## PdAuAgIn in #119
hybrid DFT (HSE06) results
remark: without LO-TO splitting
highest zone-center phonon frequency: 159 cm⁻¹

## SrZnSeO5 in #15
DFT (r2SCAN) results
remark: without LO-TO splitting
highest zone-center phonon frequency: 737 cm⁻¹

## zinc-blende HgSe in #216
rev-vdW-DF2 results
remark: without LO-TO splitting
highest zone-center phonon frequency: 115 cm⁻¹
observed: highest zone-centre phonon 133 cm⁻¹ (90 K, Raman scattering)

## Mg2PdF8 in #12
DFT (r2SCAN) results
remark: without LO-TO splitting
highest zone-center phonon frequency: 621 cm⁻¹